DFT results

MoF5 in Pbcm, No. 57 by r²SCAN+U+rVV10 (remark: without LO-TO splitting) -> maximum zone-center phonon frequency (no LO-TO splitting) 764 cm^-1 [experimental value: MoF5 (C2/m): highest zone-centre phonon = 762 cm⁻¹ (powder, 298 K, infrared spectroscopy)]
beta-cristobalite-type GeO2 in I-42d, No. 122, (110) slab, 5.4 Å film by DFT (r2SCAN) -> mean nearest-neighbor separation 1.695 angstrom, vertical distance between the film's topmost and bottommost nuclei 4.874 angstrom, minimum nearest-neighbour distance 1.629 angstrom
Sc4MnGa3 in R-3m by DFT (r2SCAN) -> magnetic moment per atom 0.4 Bohr magnetons per atom
monoclinic HfO2 in P21/c, Ba on Hf's site next to Lu on Hf's site by hybrid DFT (HSE06) (remark: shallow levels aren't counted) -> minimum stable charge -3 e
Li2CoGeO4 in Pc, No. 7 by r²SCAN+U -> hole effective mass along the c axis 23 m0
Fe3Pd4 in C2/m, (100) surface, ending in Fe over Pd by DFT (r2SCAN) -> direction-averaged surface stress (tensile positive) 0.9 N/m
NaLaTi2O6 in P4/mmm, No. 123 by DFT (r2SCAN) -> enthalpy of formation -3.4 eV per atom
Cs2Ni3VF12 in R-3m, No. 166 by r²SCAN+U -> magnetic moment per atom 0.2 Bohr magnetons per atom
Mn4CrTe8 in C2/m, No. 12 by r²SCAN+rVV10 -> density of states at the Fermi energy 0.34 per eV per atom
high-temperature clinoenstatite (MgSiO3) in C2/c, No. 15, Si-site Al by r²SCAN with HSE06 band edges -> trap level Et − Ev (0/1-) 1.63 eV, trap depth Ec − Et (0/1-) 4.95 eV
AgC4N3 in Ima2, No. 46 by r²SCAN+rVV10 -> magnetic moment per atom 0.0 Bohr magnetons per atom
LaPtBN in P4/nmm, No. 129 by DFT (r2SCAN) -> enthalpy of formation -1.3 eV per atom
InP in P42/mnm by DFT (LDA) -> minimum optical phonon frequency ω_min at the Γ point (imaginary modes negative) 12.85 cm^-1
AuAgIn in I4mm, No. 107 by HISS+SOC -> calculated band gap Eg 0.0 eV
TiRu3P2 in Pmc2_1, No. 26 by DFT (r2SCAN) -> volume-normalised absorption cross-section of a small spherical particle in water over 400–700 nm 9.5 μm²/μm³, volume-normalised absorption cross-section of a small spherical particle in water over 700–1350 nm 2.2 μm²/μm³
RbNpTiO5 in C2/c, No. 15 by r²SCAN+U -> absolute value of the spin moment μS at the Np site (SOC included) 1.69 Bohr magnetons, net spin magnetic moment including spin–orbit interaction 1.90 μB per formula unit
SrIrIn3 in Imma, No. 74 by DFT (r2SCAN) -> avg. Im ε_inter for λ from 800 to 2500 nm 22
pyroxene-type BiGaO3 by r²SCAN with spin–orbit coupling -> r2SCAN gap with SOC 2.21 eV
FeTaF6 in Fm-3m, No. 225, +2% uniaxial strain along [001] by WC -> calculated band gap Eg 0.0 eV
La4Y2O9 in P3m1, No. 156 by DFT (PBEsol) (remark: doubtful) -> electron effective mass 2.08 m0
CaSnF4 in P4/mmm, No. 123 by DFT (r2SCAN) -> calculated SOC-corrected minimum direct gap 4.12 eV
MgZn2O3 in Cc, No. 9, electrons by r²SCAN with spin–orbit coupling -> thermopower at 600 K for a doping level of 1e+18 cm⁻³ -418 uV/K, thermopower at 600 K for a doping level of 1e+19 cm⁻³ -226 uV/K, thermopower at 600 K for a doping level of 1e+20 cm⁻³ -79 uV/K
NbS4 in C2/c, electrons by r²SCAN with spin–orbit coupling (remark: The undoped crystal's own electrons and holes change the coefficient by 10 μV/K or more up to 10¹⁸ per cm³ at 900 K, and the second set's often at heavier doping and lower temperature too. Those values hang on the gap, and on giving electrons and holes the same relaxation time. r2SCAN usually makes a gap too narrow) -> thermopower at 900 K for a doping level of 1e+18 cm⁻³ -481 uV/K, thermopower at 900 K for a doping level of 1e+19 cm⁻³ -533 uV/K, thermopower at 900 K for a doping level of 1e+20 cm⁻³ -340 uV/K, thermopower at 900 K for a doping level of 1e+21 cm⁻³ -156 uV/K
CaLa2Te3 in P-3m1, No. 164 by r²SCAN+rVV10 (remark: metallic, and in good metals electrons carry most of the heat) -> electronic thermal conductivity at 300 K from the Wiedemann–Franz law (r2SCAN) 12 W/(m·K), Pugh ratio (K/G) 2.00, vl 3.85 km s⁻¹, transverse sound velocity 2.11 km s⁻¹, average sound speed v_avg 2.35 km s⁻¹, Debye temperature θD 218 K, minimum lattice thermal conductivity 0.43 W/(m·K)